Calculated properties

1. CoSb2O4 [P42/m]: r2SCAN+U conduction-band effective mass parallel to the ab plane 4.1 m₀, me*[001] 0.49 m₀
2. Sr8AuP5 [I-4], Se substituting for P (site 2 of 2), 1 in 10: HSE (remark: doubtful: it includes the strain energy of another functional's geometry) substitution energy E_sub -1.3 eV
3. C49-TiSi2/N-terminated diamond(001) Schottky junction: r2SCAN with HSE06 band edges (remark: this method failed its lab check) n-type Schottky barrier 2.87 eV, p-type Schottky barrier 2.43 eV
4. Sc2Pd3Si2 [Pbam]: r²SCAN resistivity–mean free path product along the worst axis 43.1 ×10⁻¹⁶ Ω m²
5. Cu2Zr2GeSiAs2 [P-4m2]: r²SCAN small-sphere absorption in water over the 400–700 nm range 12 μm²/μm³, small-sphere absorption in water over the 700–1350 nm range 5.0 μm²/μm³
6. HfSbAs [P4/nmm]: r²SCAN incompressibility 106 GPa
7. strontium calcium nickel carbide Sr3CaNi4C4 [I-42m]: PET-OMat-S (machine-learned potential) S-wave velocity of the polycrystalline material 2.320 km/s, Debye temperature from elastic constants 299.2 K
8. P6/mmm HfB2(0001) on Fm-3m K2Se(111): r2SCAN+rVV10 (remark: this method failed a lab check: work of separation) interfacial work of separation 0.655 J m⁻²
9. hexagonal boron nitride, boron antisite on the nitrogen site neighboring a magnesium-on-boron substitution: r²SCAN charge-state transition level (1+/2+) referenced to the VBM 1.50 eV, charge-state transition level (0/1+) referenced to the VBM 2.10 eV, charge-state transition level (1-/0) referenced to the VBM 2.45 eV
10. Ca3Al2O6 [I4/mmm], Ca vacancy, site 4e at 0 0 0.18: r2SCAN with HSE06 band edges (remark: further charges may be stable) charge-state transition level (2-/1-) referenced to the VBM 0.84 eV, charge-state transition level (2-/1-) under the CBM 3.37 eV
11. indium titanium sulfide InTiS2 [P3m1]: r2SCAN+rVV10 avg. Bader vol. (In) 27.2 Å^3, avg. Bader vol. (Ti) 8.8 Å^3, avg. Bader vol. (S) 23.6 Å^3
12. Zn2Hg4Se3Te2S [Cm]: r²SCAN average volume per atom 29 Å³/atom
13. ZrSnO4 [P21212]: GGA-PBEsol ρ 6.32 g cm⁻³, energy above the convex hull of competing phases 50 meV/atom
14. HfMn2 intermetallic [R-3m]: r²SCAN average volume per atom 16 Å³/atom; vs measured: HfMn2 (P63/mmc): volume 14.79 Å³/atom (diffraction)
15. BaZnO2 (barium zincate) [P3_121]: PBEsol, with HSE06's band energies share of electron resistivity from LA and TA phonon scattering (nearest 5%) 5 %, electron momentum relaxation time 15 fs, electron mobility along the highest-mobility axis (full matrix elements) 73 cm2/V·s, abs(S) at ne = 10¹⁸ cm⁻³ (same model) 330 μV K⁻¹, conduction-band density-of-states mass from the HSE06 band structure 0.39 m₀, basal-plane electron mobility (tetragonal, trigonal or hexagonal crystal) 61 cm2/V·s
16. beta-tellurium dioxide, interstitial lithium: r2SCAN+rVV10 with HSE06 band edges (remark: further charges may be stable) FWHM at 300 K of the luminescence from hole capture by a centre of charge 0 0.77 eV
17. CaCuP [P63/mmc], start: HSE06: G₀W₀@HSE06 minimum direct energy gap Eg from HSE06-based G₀W₀ 1.62 eV, difference between the lowest direct and fundamental band gaps (E_dir − Eg) from G₀W₀ on top of HSE06 1.14 eV
18. magnesium cadmium oxide MgCdO2 [R3m], lithium-on-magnesium substitution: r2SCAN with HSE06 band edges (remark: further charges may be stable) ZPL energy for electron capture by the 0 charge state 1.39 eV, Franck–Condon relaxation energy on electron trapping by the 0 charge state 0.80 eV, mean phonon energy Eph for capture of an electron by the 0 charge state 49 meV, lower limit of the Huang-Rhys parameter for electron capture at q = 0 16.4, classical activation energy for non-radiative electron capture by a centre of charge 0 0.11 eV, PL peak position for radiative electron capture by the 0 charge state 0.60 eV
19. Sr3Cu2Sn7 intermetallic [P2/m], neutral copper vacancy, pure-element reservoirs, 24-atom supercell: HSE (remark: doubtful: it includes the strain energy of another functional's geometry) defect formation energy 0.4 eV
20. MoP2 [C2/m]: HSE calculated bandgap energy 0.0 eV; vs measured: MoP2 (orthorhombic Cmc21): band gap 0 eV (metallic, no gap)
21. YPd2As2 [P4/nmm]: r²SCAN ρ 8.04 g cm⁻³
22. Ba4InSbO8 [Cmmm]: r²SCAN K/μ 2.03, compressional wave velocity 5.16 km/s, S-wave velocity VS 2.81 km/s, Debye velocity 3.14 km/s, θD 366 K, lower limit of lattice thermal conductivity 0.92 W/(m·K)
23. Al(100) on a Ca2GeO4(100) substrate: r2SCAN+rVV10 with HSE06 band edges (remark: this method failed a lab check: a barrier's change between two metals on one substrate) n-type Schottky barrier 0.970 eV, p-type Schottky barrier 4.48 eV
24. rocksalt chromium nitride: r2SCAN with spin–orbit coupling MCA constant 0.31 MJ/m³, magnetic anisotropy ΔE 0.035 meV per magnetic atom
25. Ba2Sr2In3 intermetallic [R-3m]: r²SCAN zz component of the Sr electric-field-gradient tensor in its principal axis system 2.31 ×10²¹ V/m², strontium electric field gradient (EFG) asymmetry parameter 0.00, magnitude of e²qQ/h at the Sr site 17.0 MHz, highest Sr NQR frequency 2.84 MHz
26. indium bismuth selenide In2Bi2Se5 [P-3m1]: BEEF-vdW frequency of the lowest Γ-point optical mode (negative values denote imaginary frequencies) -55.86 cm-1
27. aluminum gallium tin iodide AlGaSnI6 [R3], ε_[1-100] = +0.5%, uniaxial: rVV10 (remark: without LO-TO splitting) maximum zone-center phonon frequency (no LO-TO splitting) 348 cm-1
28. barium gold arsenide Ba2AuAs2 [C2/m]: r2SCAN+rVV10 L* (CIELAB colour) 69, a* (CIELAB colour) 2, CIELAB b* -1, C* value in CIELAB color space 2
29. Zr4V5 intermetallic [I4/mmm]: r²SCAN net magnetization 1.0 μ_B/atom
30. Sn(IO3)4 [P-1]: r2SCAN+rVV10 formation enthalpy -0.6 eV atom⁻¹
31. Ti2MoFe [P4/mmm]: r²SCAN small-sphere absorption in water over the 400–700 nm range 12 μm²/μm³, small-sphere absorption in water over the 700–1350 nm range 4.1 μm²/μm³
32. Ti3Ta2Zn intermetallic [Cmmm]: GGA-PBEsol (remark: doubtful: the cells may differ in a second way, such as a distortion that only some of them made, so their differences needn't come from the stated change) formation enthalpy 0.0 eV atom⁻¹